Calculations on N2H8SeBr6 (#225) with HSE06 yield a theoretical least direct gap of 2.59 eV, a theoretical band gap with spin-orbit coupling of 2.19 eV and a theoretical least direct gap with spin-orbit coupling of 2.47 eV.
With HSE06+D3, we obtain for SiSe2 (silicon(IV) selenide) (#122) a theoretical least direct gap of 3.03 eV, a theoretical band gap with spin-orbit coupling of 2.95 eV, a density of 4.25 g/cm³ and an energy above competing phases of 5 meV/atom. Measurements on SiSe2 (Ibam) find a density of 3.65 g/cm³. Measurements on SiSe2 (phase not stated) find a band gap of 2.4 eV.
With HSE06, we obtain for AlGaO3 (#148) a theoretical least direct gap of 6.17 eV. In experiments on AlGaO3 (alloy, R-3c), the band gap is 6.45 eV (film, XPS energy-loss onset).
With r2SCAN+U+rVV10, we obtain for In2MnPbBr6 (#14) a theoretical least direct gap of 2.58 eV and a theoretical band gap with spin-orbit coupling of 2.09 eV.
With HSE06, we obtain for SiO2 (silicon(IV) oxide) (#15) a theoretical least direct gap of 7.69 eV and a theoretical band gap with spin-orbit coupling of 7.48 eV. As measured, SiO2 (P42/mnm) has an optical gap of 8.75 eV (single crystal, 290 K, optical absorption threshold). As measured, SiO2 (phase not stated) has a band gap of 9.0 eV (300 K).
Calculations on CsPdCl3 (Ibam) with r2SCAN+rVV10 yield a theoretical least direct gap of 1.68 eV.
With HSE06, we obtain for antifluorite Li2Te (Fm-3m) a theoretical least direct gap of 3.98 eV, a theoretical band gap with spin-orbit coupling of 2.91 eV and a theoretical least direct gap with spin-orbit coupling of 3.70 eV.
With HSE06, we obtain for AsOF (#14) a theoretical least direct gap of 5.42 eV and a theoretical band gap with spin-orbit coupling of 5.40 eV.